First-principles data

With DFT-r2SCAN, we obtain for a self-trapped hole (STH) in Pb<sub>3</sub>ZrTi<sub>2</sub>O<sub>9</sub> in Cm, #8 (remark: no self-trapped carrier was found) a self-trapping energy E<sub>ST</sub> of 0.00 eV.
With vdW-DF-cx, we obtain for HfPdCuSi<sub>2</sub> in I-4m2, #119 a lowest zone-centre optic mode frequency (negative when imaginary) of 115.8 cm^-1.
Calculations on MoFe3Si2 in P4/mmm (+0.8% uniaxial strain along [001]) with DFT-r2SCAN yield a cell length a of 2.708 Å, a lattice constant c of 9.032 Å, a D<sub>calc</sub> of 8.011 g/cm³, a mean NN distance of 2.384 Å, a shortest Mo–neighbor distance in the first coordination shell of 2.625 Å and a maximum first-shell bond length around molybdenum of 2.708 Å.
Calculations on HfZrTi8Mn2 in P-1 with DFT-r2SCAN yield a mean nearest-neighbour (NN) distance of hafnium for a coordination number of 14 of 3.003 Å.
Calculations on a-Si<sub>0.45</sub>N<sub>0.27</sub>H<sub>0.28</sub> (1.981 g/cc) with r2SCAN+rVV10 (remark: a learned potential made the glass; this method failed its lab check; its conductivities tend to be low) yield a κ<sub>AF</sub>(100 K) of 0.296 W m⁻¹ K⁻¹, a κ<sub>AF</sub>(150 K) of 0.410 W m⁻¹ K⁻¹, a κ<sub>AF</sub>(200 K) of 0.487 W m⁻¹ K⁻¹, a κ<sub>AF</sub>(250 K) of 0.541 W m⁻¹ K⁻¹, a κ<sub>AF</sub>(400 K) of 0.628 W m⁻¹ K⁻¹ and a κ<sub>AF</sub>(500 K) of 0.657 W m⁻¹ K⁻¹.
With DFT-r2SCAN, we obtain for Ta7Mo5 in Cmmm an unscreened free-carrier plasma energy ħω_p of 6.67 eV, a smallest eigenvalue of the unscreened plasma frequency tensor of 5.59 eV, a lowest-energy plasmon of 14.78 eV, a plasmonic figure of merit −ε′/ε″ at 633 nm of 0.04, an opaque-surface solar absorptance α<sub>sol</sub> of 35 % and a visible light transmission (VLT) through a 10 nm film of 20 %.
Calculations on AsTe<sub>2</sub> in Pnma, #62 with r2SCAN+rVV10 yield an ε<sub>2</sub>^inter(0.5 eV) of 58, an ε<sub>2</sub>^inter(0.75 eV) of 38, an ε<sub>2</sub>^inter(1 eV) of 17, an ε<sub>2</sub>^inter(1.25 eV) of 11, an ε<sub>2</sub>^inter(1.5 eV) of 10 and an ε<sub>2</sub>^inter(2 eV) of 12.
With r2SCAN with spin–orbit coupling, we obtain for hole transport in NH<sub>4</sub>BPO<sub>4</sub>F in P2<sub>1</sub>3, #198 (remark: The holes are so heavy that they may hop rather than move in bands, which the calculation assumes) a maximum PF/τ at 300 K of 4.4 ×10¹⁰ W/(m K² s), a maximum PF/τ at 600 K of 3.6 ×10¹⁰ W/(m K² s) and a maximum PF/τ at 900 K of 3.0 ×10¹⁰ W/(m K² s).
With r2SCAN with HSE06 band edges, we obtain for a phosphorus atom occupying an arsenic lattice site in CaGa<sub>2</sub>As<sub>2</sub> in R-3m, #166 (at the allowed chemical potentials that minimize its formation energy) a formation energy (E<sub>F</sub> = E<sub>g</sub>/2) of 0.05 eV.
Calculations on hcp Tl with vdW-DF2 yield a rigidity modulus μ of the isotropic aggregate of 4.00 GPa, a polycrystalline Young's modulus E of 11.2 GPa, an isotropic Poisson's ratio of 0.405, a C<sub>11</sub> of 23.5 GPa, a C<sub>12</sub> of 18.5 GPa and a C<sub>13</sub> of 15.7 GPa. In experiments on Tl (P63/mmc), the shear modulus is 2.67 GPa, the Young's modulus is 8 GPa (hcp), the Poisson's ratio is 0.45 (α-Tl, hcp), the C11 is 41.9 GPa (hexagonal, single crystal, 298 K), the C12 is 35.4 GPa (single crystal, 300 K) and the C13 is 29 GPa (hexagonal, single crystal, 298 K, adiabatic).
Calculations on FePd<sub>2</sub>Cu in P4/mmm, #123 with EAM (force field) yield an incompressibility of 165 GPa.
Calculations on ZrGe<sub>2</sub> in I4/mmm, #139 with rSCAN yield a formation energy of -0.32 eV per atom.
With DFT-r2SCAN, we obtain for Sc<sub>4</sub>SiSe<sub>3</sub> in P2/c, #13 a formation energy of -1.62 eV per atom.
With r2SCAN+rVV10, we obtain for LiBiO<sub>2</sub> in Ibam, #72 a band-gap shift per unit pressure of -47.4 meV/GPa, a theoretical dE_g/d ln V of 2.59 eV, a theoretical direct-gap volume deformation potential a<sub>V</sub> of 2.28 eV and a bulk modulus of elasticity of 54.6 GPa.
Calculations on AuCrGeS3 in Cmcm with DFT-r2SCAN yield an E(VB) − E(VB−1) in the spin channel of the valence-band maximum of 0.00 eV.
With r2SCAN+U and HSE06, we obtain for CaYMo<sub>2</sub>O<sub>8</sub> in I-4, #82 a maximum thickness-shear electromechanical coupling coefficient k² of 1.6 %, a largest thin-film piezoelectric coefficient e<sub>31</sub>,f of 0.62 C/m² and a maximum energy harvesting figure of merit of 2.8 GPa.
With r2SCAN+rVV10, we obtain for FrCuCl<sub>3</sub> in C2/c, #15 an electron DOS effective mass of 7.8 m_0, an effective DOS N<sub>c</sub> (T = 300 K) of 5.4e+20 cm^-3, a separation between the lowest conduction band and the next one of the same spin of 0.00 eV, a m<sub>h</sub> of 5.7 m_0, an effective hole mass for density of states calculations of 6.0 m_0 and a N<sub>V</sub> (300 K) of 3.7e+20 cm^-3.
With N12, we obtain for Y<sub>5</sub>Ti<sub>3</sub>N<sub>8</sub> in R-3m, #166 (-1.6% strain applied along the [1-100] axis) a volume of 11.9 Å3/atom.
Calculations on the Mössbauer hyperfine parameters of 119Sn in NbNi<sub>12</sub>Sn<sub>3</sub> in P4/mmm, #123 with DFT-r2SCAN yield an average Mössbauer isomer shift (IS) referenced to CaSnO<sub>3</sub> or SnO<sub>2</sub> of 1.38 mm/s.
With DFT-r2SCAN, we obtain for the (10-15) surface of ScTi2B4C in P63/mmc a work function Φ of 4.22 eV.
Calculations on La2MgZn4Ga3 in P-4m2 with DFT-r2SCAN yield an abs. cross section per particle volume (small sphere in water, 400–700 nm) of 14 μm²/μm³ and an abs. cross section per particle volume (small sphere in water, 700–1350 nm) of 5.7 μm²/μm³.
With r2SCAN+rVV10, we obtain for inverse perovskite Sr<sub>3</sub>SnO (at T = 600 K) a phonon thermal conductivity of 1.8 W m⁻¹ K⁻¹, an isotopically pure lattice thermal conductivity of 1.8 W m⁻¹ K⁻¹, a lattice thermal conductivity at a grain size of 100 nm of 1.6 W m⁻¹ K⁻¹, a lattice thermal diffusivity (D<sub>lat</sub>) of 1.2 mm²/s, a constant-volume volumetric heat capacity ρc_v of 1.52 MJ/(m³ K) and a heat-capacity-weighted phonon–phonon linewidth in per cent of frequency of 5.9.
With DFT-r2SCAN, we obtain for Sc<sub>4</sub>GeTe<sub>3</sub> in Cmmm, #65 an rms vibrational amplitude of Sc in the a direction at 298 K of 0.097 Å, a root-mean-square displacement of scandium atoms along b at 298 K of 0.100 Å, a root-mean-square displacement of scandium along the c axis at 298 K of 0.099 Å, an rms vibrational amplitude of Ge in the a direction at 298 K of 0.086 Å, a root-mean-square displacement of germanium atoms along b at 298 K of 0.090 Å and a root-mean-square displacement of germanium along the c axis at 298 K of 0.082 Å.
Calculations on a-Ta<sub>2</sub>O<sub>5</sub>-La<sub>2</sub>O<sub>3</sub> (27 mol% La<sub>2</sub>O<sub>3</sub>, balance Ta<sub>2</sub>O<sub>5</sub>) with r2SCAN+rVV10 (remark: a learned potential made the glass; this method failed its lab check; its conductivities tend to be low) yield a k<sub>AF</sub> (T = 300 K) of 0.635 W m⁻¹ K⁻¹ and a thermal diffusivity at 300 K of 0.295 mm²/s.
Calculations on Li<sub>2</sub>MoO<sub>3</sub>(TeO<sub>3</sub>) in P2<sub>1</sub>/c, #14 with BEEF-vdW yield a formation energy of -1.83 eV per atom.
With DFT-r2SCAN, we obtain for LiGaCl<sub>3</sub> in Pnma, #62 an average self-force constant of Li of 17 N/m, an average self-force constant of Ga of 194 N/m and an average self-force constant of Cl of 73 N/m.
Calculations on Hf<sub>3</sub>GeC<sub>2</sub> in P6<sub>3</sub>/mmc, #194 with DFT-r2SCAN yield a volume of 14.7 Å3/atom.
Calculations on Cs<sub>2</sub>NaGdH<sub>4</sub>F<sub>2</sub> in Imm2, #44 with PBEsol ΔSCF, scaled to measurement yield an estimated position of the lowest-energy 4f–5d absorption of trivalent cerium of 2.81 eV.
With DFT-r2SCAN, we obtain for Sr2NiScPO3 in P4/nmm (remark: metallic, and in good metals electrons carry most of the heat) a ratio of bulk to shear moduli (K/G) of 1.85, a longitudinal acoustic velocity of 6.07 km/s, a transverse speed of sound of 3.40 km/s, an average sound speed v<sub>avg</sub> of 3.79 km/s, a Debye temp. of 452 K and a minimum lattice thermal conductivity of 1.2 W m⁻¹ K⁻¹.
Calculations on RbCuFe<sub>2</sub>Cl<sub>8</sub> in C2/m, #12 with r2SCAN+U+rVV10 yield a mean Fe spin magnetic moment including the spin polarization it induces of 5 μ_B.
Calculations on BiSc(BO3)2 in R-3 with DFT-r2SCAN yield a static k value of 20.0.
With HSE06+D3, we obtain for AgZnInTe<sub>3</sub> in Cm, #8 a theoretical energy gap of 1.14 eV.